Calculated properties

Compound	Space group	Method	Average volume per atom [Å³ per atom]	measured
NaCuH3	Pm-3m	DFT-PBEsol	8	-
defect chalcopyrite CdGa2S4	I-4	DFT (LDA)	21	volume = 22.37 Å³/atom (diffraction)